Measured properties

Q: What unit cell volume has been measured for Mg3H14S3N2O16 (Cmc21, Z = 4, 296 K, diffraction)?
A: 1354 Å³.

Q: What unit cell volume has been measured for Zr2Co21B6 (Fm-3m, 116 atoms per cell, diffraction)?
A: 1190 Å³.

Task: give the experimental result for YbBrO (P4/nmm, 6 atoms per cell, diffraction).
Answer: unit cell volume 119 Å³

Q: What unit cell volume has been measured for LaPd3S4 (NaPt3O4 type, Pm-3n, Z = 2, powder diffraction)?
A: 306.2 Å³.

Q: What unit cell volume has been measured for Co3Sn2S2 (R-3m, hexagonal axes, Z = 3, powder XRD)?
A: 328.5 Å³.

Task: give the experimental result for VBr3 (rhombohedral BiI3-type, R-3, hexagonal axes, 24 atoms per cell, 100 K, hexagonal setting, X-ray diffraction).
Answer: unit cell volume 646 Å³

Q: What unit cell volume has been measured for YPO4 (xenotime (zircon-type) tetragonal, I41/amd, 24 atoms per cell, 300 K, powder XRD)?
A: 284.9 Å³.

Task: give the experimental result for C14H10N2O4PtS4 (P-1, 35 atoms per cell, 173 K, diffraction).
Answer: unit cell volume 408.3 Å³

Q: What unit cell volume has been measured for K2TiBr6 (K2PtCl6 type, Fm-3m, 36 atoms per cell, X-ray powder diffraction)?
A: 1109 Å³.

Task: give the experimental result for NaCoO2 (rhombohedral, ABCABC oxygen packing, R-3m, hexagonal axes, Z = 3, powder).
Answer: unit cell volume 111.9 Å³

Task: give the experimental result for Pr (cubic close packed, Fm-3m, 4 atoms per cell, 298 K, admixed with hexagonal form).
Answer: unit cell volume 137.5 Å³

Q: What unit cell volume has been measured for RbCl (rock-salt, Fm-3m, Z = 4)?
A: 281.4 Å³.

Task: give the experimental result for NbB2 (P6/mmm, 3 atoms per cell, polycrystal, X-ray diffraction).
Answer: unit cell volume 27.3 Å³

Task: give the experimental result for TlMo6O17 (P-3m1, 24 atoms per cell, single crystal).
Answer: unit cell volume 372.5 Å³

Q: What unit cell volume has been measured for Sr3AlAs3 (Cmce, Z = 8, 200 K, diffraction)?
A: 1595 Å³.

Q: What unit cell volume has been measured for Th3Sb4 (body-centred cubic, I-43d, 28 atoms per cell)?
A: 818.2 Å³.

Q: What unit cell volume has been measured for FeRh2S4 (Fd-3m, Z = 8, experimental value quoted from ICSD 174045)?
A: 970.9 Å³.

Task: give the experimental result for Dy(OH)3 (hexagonal, P63/m, Z = 2).
Answer: unit cell volume 121.9 Å³

Q: What unit cell volume has been measured for WB (Cmcm, Z = 4)?
A: 81.26 Å³.

Task: give the experimental result for C (graphite, P63/mmc, 4 atoms per cell).
Answer: unit cell volume 35.27 Å³

Task: give the experimental result for YbRu2Ge2 (I4/mmm, Z = 2, single crystal, X-ray powder diffraction).
Answer: unit cell volume 173 Å³

Q: What unit cell volume has been measured for SrBNO (P21/c, 48 atoms per cell, diffraction)?
A: 612.4 Å³.

Q: What unit cell volume has been measured for SmMgTl (P-62m, 9 atoms per cell, diffraction)?
A: 233.2 Å³.

Task: give the experimental result for EuAgBi (P63/mmc, Z = 2).
Answer: unit cell volume 167.7 Å³

Task: give the experimental result for Cs2K4Fe2O5 (C2/m, 26 atoms per cell, diffraction).
Answer: unit cell volume 563.3 Å³

Q: What unit cell volume has been measured for Bi2GdO4Cl (P4/mmm, 8 atoms per cell, powder, diffraction)?
A: 134 Å³.

Q: What unit cell volume has been measured for CuC5ON6H5 (P21/c, 72 atoms per cell, 298 K, diffraction)?
A: 782.1 Å³.

Q: What unit cell volume has been measured for HgSe (tiemannite, F-43m, 8 atoms per cell)?
A: 223.5 Å³.

Task: give the experimental result for Rb2TaBr6 (Fm-3m, Z = 4, single crystal, 296 K, single-crystal X-ray diffraction).
Answer: unit cell volume 1198 Å³

Task: give the experimental result for Pb4Fe3O8Br (P4/mmm, Z = 1, 10 K, neutron powder diffraction).
Answer: unit cell volume 237.6 Å³

Q: What unit cell volume has been measured for CsH5O3 (Pca21, 72 atoms per cell, diffraction)?
A: 814.7 Å³.

Task: give the experimental result for BaTiO3 (R3m, hexagonal axes, 15 atoms per cell, diffraction).
Answer: unit cell volume 192.6 Å³